Simulation summary

We ran r2SCAN+D3(BJ)-ATM on R-Nb2O5 (space group C2/m) (-3% uniaxial strain along [001]) (remark: doubtful) and found that its minimum optical phonon frequency ω_min at the Γ point (imaginary modes negative) is 37.28 cm^-1.
We ran r2SCAN on ZrSi4C5 (space group P3m1) (on the lattice of TiSi4C5) and found that its minimum optical phonon frequency ω_min at the Γ point (imaginary modes negative) is -32.49 cm^-1, its relative permittivity ε_r (electronic contribution, averaged over directions) is 9.328 and its static refractive index n(0) averaged over directions is 3.054.
We ran r2SCAN on rhombohedral GaRhF6 (space group #148) and found that its minimum optical phonon frequency ω_min at the Γ point (imaginary modes negative) is 167.7 cm^-1, its relative permittivity ε_r (electronic contribution, averaged over directions) is 2.932, its static refractive index n(0) averaged over directions is 1.712 and its birefringence (n_e − n_o) is 0.044.
We ran r2SCAN+D3(BJ) on InGa5Se5S (space group Cm) (at 4 GPa) and found that its minimum optical phonon frequency ω_min at the Γ point (imaginary modes negative) is 54.62 cm^-1.
When tetragonal ZnCdO2 (space group #123) (+1.2% uniaxial strain along [001]) is calculated with PBEsol+U, the minimum optical phonon frequency ω_min at the Γ point (imaginary modes negative) is -190.7 cm^-1.
We ran r2SCAN on tetragonal CoNiTe2O2 (space group #99) (+2.4% biaxial strain in the (001) plane) (remark: doubtful: the cells may be in different spin or electronic states, so their differences needn't come from the stated change) and found that its minimum optical phonon frequency ω_min at the Γ point (imaginary modes negative) is 35.68 cm^-1.
When half-Heusler titanium cobalt antimonide (-0.75% biaxial strain in the (001) plane) is calculated with PBEsol, the minimum optical phonon frequency ω_min at the Γ point (imaginary modes negative) is 235.3 cm^-1, the average lattice thermal conductivity at room temperature is 25.91 W/(m K), the lattice thermal conductivity κ_⊥ (normal to c) at room temperature is 26.22 W/(m K), the c-axis component of the lattice thermal conductivity tensor at room temperature is 25.28 W/(m K) and the average κ_L at room temperature (isotopically pure) is 26.54 W/(m K). Experiment gives unstrained TiCoSb (F-43m) a thermal conductivity of 12 W/(m K) (300 K) and a thermal conductivity of 19 W/(m K) (polycrystal, 295 K). Experiment gives unstrained TiCoSb (half-Heusler, F-43m) a thermal conductivity of 8.07 W/(m K) (300 K, lattice part, electronic part subtracted by Wiedemann-Franz law).
When tetragonal K2SCl4 (space group #139) is calculated with SevenNet-l3i5 (machine-learned potential), the minimum optical phonon frequency ω_min at the Γ point (imaginary modes negative) is 34.79 cm^-1.
We ran BEEF-vdW on tetragonal silver gallium diselenide (AgGaSe2) (space group #115) and found that its minimum optical phonon frequency ω_min at the Γ point (imaginary modes negative) is 39.07 cm^-1.
We ran HSE06 on cubic ZrPt4Sn (space group #216) and found that its minimum optical phonon frequency ω_min at the Γ point (imaginary modes negative) is -80.13 cm^-1.
We ran HSE06 on tetragonal FePdPt2 (space group #123) (-1.5% uniaxial strain along [110]) and found that its minimum optical phonon frequency ω_min at the Γ point (imaginary modes negative) is 110.6 cm^-1.
We ran r2SCAN on tetragonal cadmium(II) selenide (CdSe) (space group #136) and found that its minimum optical phonon frequency ω_min at the Γ point (imaginary modes negative) is 11.40 cm^-1.
We ran r2SCAN on tetragonal GaGe2Sb (space group #122) (at 6 GPa) and found that its minimum optical phonon frequency ω_min at the Γ point (imaginary modes negative) is 53.12 cm^-1.
When orthorhombic Lu2MnCo2 (space group #71) is calculated with MACE-MPA-0 (machine-learned potential), the minimum optical phonon frequency ω_min at the Γ point (imaginary modes negative) is 91.56 cm^-1.
When L12 TiPd3 (-2% biaxial strain in the (001) plane) is calculated with PBEsol, the minimum optical phonon frequency ω_min at the Γ point (imaginary modes negative) is 133.9 cm^-1.
When monoclinic Au4AgSn (space group #12) is calculated with PBEsol, the minimum optical phonon frequency ω_min at the Γ point (imaginary modes negative) is 43.91 cm^-1.